Simulation summary

With DFT-HSE06, we obtain for a random alloy of GaN₀.₀₂₂Sb₀.₉₇₈ [F4̄3m] a theoretical band gap with SOC of 0.30 eV, a theoretical bandgap bowing coefficient b of 19.55 eV and a SOC-corrected bandgap bowing parameter of 19.03 eV.

With DFT-r2SCAN, we obtain for WPt₅Cu₄ [P4/mmm] a theoretical band gap with SOC of 0.00 eV.

Calculations on a random alloy of GaAs₀.₇₅P₀.₂₅ [P6₃mc] with DFT-HSE06 yield a theoretical band gap with SOC of 1.51 eV. Measurements on GaP0.25As0.75 (alloy, F-43m) find a band gap of 1.72 eV (film, photoluminescence).

Calculations on SrCoSn3 [I4mm] with DFT-r2SCAN yield a theoretical band gap with SOC of 0.00 eV.